Computed values

[r2SCAN] wurtzite GaN [No. 186], substitutional O impurity at the N site neighboring a substitutional S impurity at the N site: trap level Et − Ev (+2/0) = 2.52 eV
[r²SCAN+rVV10] hexagonal beryllium oxide (10-10) on trigonal calcium magnesium nitride (10-11): W_sep = 0.896 J/m^2, d_min (film–substrate) = 1.60 Å, interfacial dipole energy = 0.740 eV
[r2SCAN] Ru2AuAl3 [No. 65]: Ru-4d N(EF) per eV per Ru atom = 0.29, Au-5d N(EF) per eV per Au atom = 0.052, Al-3p N(EF) per eV per Al atom = 0.091
[r²SCAN+rVV10] R-3m Bi4Se3(0001) on C2/m Ni3Sn4(20-1): W_sep = 0.865 J/m^2, d_min (film–substrate) = 2.60 Å, contact potential = -0.0325 eV
[HSE06+SOC] MgS [No. 160], valence-band holes: thermopower at room temperature for a doping level of 1e+18 cm⁻³ = 586 μV/K, thermopower at room temperature for a doping level of 1e+19 cm⁻³ = 390 μV/K, thermopower at room temperature for a doping level of 1e+20 cm⁻³ = 214 μV/K, thermopower at room temperature for a doping level of 1e+21 cm⁻³ = 103 μV/K
[DD-RSH-CAM with spin-orbit coupling] Tl2AlF5 [No. 123]: theoretical smallest vertical gap relative to the band gap Eg, both from DD-RSH-CAM = 0.13 eV
[r2SCAN] La3PuO7 [No. 63]: E_above_hull = 0.0 meV atom⁻¹, cohesion energy = 6.77 eV per atom, mass density = 7.24 g/cm3, energy of formation including the spin-orbit interaction = -3.630 eV per atom
[HSEsol] Ni2SeTe2 [P-1], (010) surface, 10.6 Å film: density of states within about 0.2 eV of the Fermi energy = 0.448 states/eV per atom
[LDA] hexagonal NiS, (0001)-plane biaxial strain: -2.25%, cell clamped out of plane: theoretical band-gap energy = 0.00 eV [experiment: unstrained NiS (hexagonal NiAs-type, low-temperature phase, P63/mmc): band gap 0.15 eV (single crystal, optical reflectivity)]
[r²SCAN+SOC] LaGaO3 [I4/mcm], electrons: thermopower at 600 K for a doping level of 1e+18 cm⁻³ = -534 μV/K, thermopower at 600 K for a doping level of 1e+19 cm⁻³ = -338 μV/K, thermopower at 600 K for a doping level of 1e+20 cm⁻³ = -159 μV/K, thermopower at 600 K for a doping level of 1e+21 cm⁻³ = -55 μV/K
[r2SCAN] Y3Pd2In4 [No. 174]: volume-normalized absorption cross section of a small nanosphere in water (400–700 nm) = 14 μm²/μm³, volume-normalized absorption cross section of a small nanosphere in water (700–1350 nm) = 4.8 μm²/μm³
[r2SCAN] La4ScMg [No. 123]: plasma frequency = 3.26 eV, root mean square (RMS) electron velocity on the Fermi surface = 3.94 ×10⁵ m/s, product of electrical resistivity ρ and carrier mean free path λ = 19.0 ×10⁻¹⁶ Ω m², smallest principal plasma frequency = 2.42 eV, maximum plasma frequency = 3.60 eV, product of resistivity and electron mean free path along the most favourable axis = 15.7 ×10⁻¹⁶ Ω m²
[r2SCAN] Sc3RhGa2AlGe2 [No. 38]: interband ε2 at 0.5 eV = 24, interband ε2 at 0.75 eV = 8.8, interband ε2 at 1 eV = 17, interband ε2 at 1.25 eV = 21, interband ε2 at 1.5 eV = 20, interband ε2 at 2 eV = 20
[HSE06] MgPd6In [No. 123]: enthalpy of formation = -0.59 eV per atom
[r2SCAN] NbNi9Sn2 [P4/mmm]: hyperbolic window width = 0.00 eV, average interband contribution to Im(ε) in the 800–2500 nm range = 61
[r²SCAN+SOC] K2U2O7 [No. 14], valence-band holes: thermopower at 600 K for a doping level of 1e+18 cm⁻³ = 713 μV/K, thermopower at 600 K for a doping level of 1e+19 cm⁻³ = 514 μV/K, thermopower at 600 K for a doping level of 1e+20 cm⁻³ = 318 μV/K, thermopower at 600 K for a doping level of 1e+21 cm⁻³ = 132 μV/K